DFT results

We ran PBEsol on tetragonal ZnMg2N2 (space group I4/mmm) and found that its volume is 12 Å³/atom.
We ran r2SCAN on orthorhombic In5Pt3Ca2 (space group Cmc2_1) and found that its volume is 22 Å³/atom.
When Ca2MgBr6 (space group C2/m) is calculated with r²SCAN+rVV10, the volume is 30 Å³/atom.
When Ta3N5 (space group Cmcm) (-3% uniaxial strain along [001]) is calculated with r2SCAN, the volume is 13 Å³/atom. When unstrained Ta3N5 (Cmcm) is measured, the volume is 12.82 Å³/atom (diffraction).
When trigonal GaPtPdLa (space group P-3m1) is calculated with r2SCAN, the volume is 21 Å³/atom.
We ran r2SCAN on triclinic TaMg4N4 (space group P-1) and found that its volume is 12 Å³/atom.
When chalcopyrite CdGeP2 (space group I-42d) is calculated with r2SCAN, the volume is 22 Å³/atom. Measurements on it find a volume of 22.15 Å³/atom (diffraction).
When Sc2RuN (space group I4mm) is calculated with r2SCAN, the volume is 14 Å³/atom.
We ran SevenNet-0 (machine-learned potential) on orthorhombic Bi2CsF7 (space group Cmmm) and found that its volume is 20 Å³/atom.